FeLi3K2S4 (C222) | r2SCAN meta-GGA | largest atomic magnetic moment: 3.60 Bohr magnetons | saturation magnetization: 0.00 T | energetic preference for ferromagnetism over the lowest-lying alternative ordering: -27 meV per magnetic atom
A15 Nb3Sn (Pm-3n), +1.5% biaxial strain in the (001) plane, other dimensions held | r2SCAN meta-GGA | nearest-neighbor distance averaged over all atoms: 2.722 Å | shortest Sn–neighbor distance in the first coordination shell: 2.990 Å | largest Sn–ligand distance in the first coordination shell: 3.001 Å
AlGaN2 (P4/mmm), +1.5% uniaxial strain along [110] | PET-OMat-S (machine-learned potential) | elastic strain energy: 1.507 meV atom⁻¹ | uniaxial stress (tension positive): 3.490 GPa
SCl4 (I-43m) | r2SCAN meta-GGA | calculated band-gap energy: 2.8 eV
FeTiGe (P-62m) | r2SCAN meta-GGA | root-mean-square Fermi speed ⟨v_F²⟩^(1/2): 2.14 10⁵ m/s | squared plasma energy (ħω_p)² of the majority spin channel less that of the minority channel: 0.0 eV²
Ga3Pt2 (P-3m1) | DFT (PBEsol) | mass density: 12.23 g/cm3 | nearest-neighbor distance averaged over all atoms: 2.523 Å | lattice parameter a: 4.245 Å | c-axis length: 5.214 Å | average Pt-site bond length (11 nearest neighbors): 2.717 Å [measured: a = 4.23, c = 5.18 Å (Ni2Al3 type, X-ray diffraction)]
HgPb2O2F2 (C2/m) | DD-r²SCANH with spin-orbit coupling | offset of the lowest direct gap above the band gap computed with DD-r²SCANH: 0.32 eV
MnMg2Na3Se6 (C2/m) | r2SCAN meta-GGA | mass density: 4.09 g/cm3 | energy above the convex hull of competing phases: 49 meV atom⁻¹ | E_coh: 3.20 eV per atom | DOS(EF): 0.43 per eV per atom
ferruccite (NaBF4) (Cmcm) | HSE06 hybrid DFT | volume per atom: 12 Å3/atom [measured: volume 12.11 Å³/atom (diffraction)]
BeSiAsI (P-3m1) | HSE06+D3 | net spin moment: 0.0 μ_B/atom
SnNb2O6 (P-31m) | r²SCAN+rVV10 | E_f: -2.5 eV per atom
Pb2V2O7 (C2/c) | r²SCAN+rVV10 | E_f: -2.2 eV per atom [measured: Pb2V2O7 (P21/c): formation enthalpy -2133 kJ/mol (298 K)]
TaZrCN (P4/mmm) | MACE-MPA-0 (machine-learned potential) | volume per atom: 12 Å3/atom
Zn2CdSeTe2 (I-4m2) | PET-OMat-S+D3(BJ) (machine-learned potential) | lowest optical-branch frequency at the BZ center (negative for an imaginary mode): 41.73 cm-1
tetragonal TiH2 | PET-OMAD-S (machine-learned potential) | bulk elastic modulus: 139 GPa [measured: bulk modulus 142 GPa (powder, synchrotron X-ray diffraction to 90 GPa)]
Ba2N (R-3m), +3% biaxial strain in the (0001) plane | optB88-vdW | lowest optical-branch frequency at the BZ center (negative for an imaginary mode): 62.65 cm-1
Al2Ti (Cmcm) | PET-OMAD-S (machine-learned potential) | bulk elastic modulus: 98 GPa
GeIrO4 (I4_1md) | r2SCAN meta-GGA | net spin moment: 0.0 μ_B/atom
Ag3Sn (Pm-3m) | DFT (PBEsol) | electronic density of states near the Fermi level (within about 0.2 eV): 0.317 states/eV per atom | mean Fermi velocity ⟨vF⟩: 11.32 10⁵ m/s | arithmetic mean of the Voigt and Reuss shear moduli: 26.20 GPa | Hill Young's modulus EH: 72.31 GPa | elastic stiffness constant C11: 125.1 GPa | elastic stiffness constant C12: 88.17 GPa [measured: Ag3Sn (Pmmn): Young's modulus 78.9 GPa (nanoindentation)]
TiFe7O12 (Cm) | r²SCAN+U | mass density: 4.84 g/cm3
Ti2Hf (C2/m), (100) surface, 21.2 Å film | DFT (PBE) | electronic density of states near the Fermi level (within about 0.2 eV): 1.241 states/eV per atom
MgSiSb2 (I-42d) | PET-OMAD-S (machine-learned potential) | structural energy difference relative to the Pna21 form: 0.470 meV atom⁻¹
PbZnF6 (R-3) | r²SCAN+rVV10 | volume per atom: 13 Å3/atom [measured: volume 13.86 Å³/atom (diffraction)]
FeWCl6 (Cc) | r²SCAN+rVV10 | net spin moment: 0.2 μ_B/atom
KCuAsO4 (Cc) | r2SCAN meta-GGA | E_f: -1.4 eV per atom
Sn2Hf5Sb2 (Cmcm) | r2SCAN meta-GGA | mass density: 11.74 g/cm3 | energy above the convex hull of competing phases: 25 meV atom⁻¹ | E_coh: 5.32 eV per atom | DOS(EF): 0.31 per eV per atom
monoclinic double perovskite TaLuSr2O6 | HSE06 hybrid DFT | calculated band-gap energy: 5.5 eV
LuTlS2 (R-3m) | r2SCAN meta-GGA | mass density: 7.35 g/cm3 | E_coh: 4.76 eV per atom
Y2GeI2 (R-3m) | r²SCAN+rVV10 | interlayer sliding barrier: 1.26 meV Å⁻²
InAu2Ce (Fm-3m) | r2SCAN meta-GGA | mass density: 11.94 g/cm3 | E_coh: 4.03 eV per atom | DOS(EF): 0.58 per eV per atom
TcCaO3 (Pnma) | r2SCAN meta-GGA | largest atomic magnetic moment: 1.53 Bohr magnetons | saturation magnetization: 0.00 T | energetic preference for ferromagnetism over the lowest-lying alternative ordering: -241.1 meV per magnetic atom
NaPH2Se4 (Fdd2) | DD-r²SCANH with spin-orbit coupling | offset of the lowest direct gap above the band gap computed with DD-r²SCANH: 0.11 eV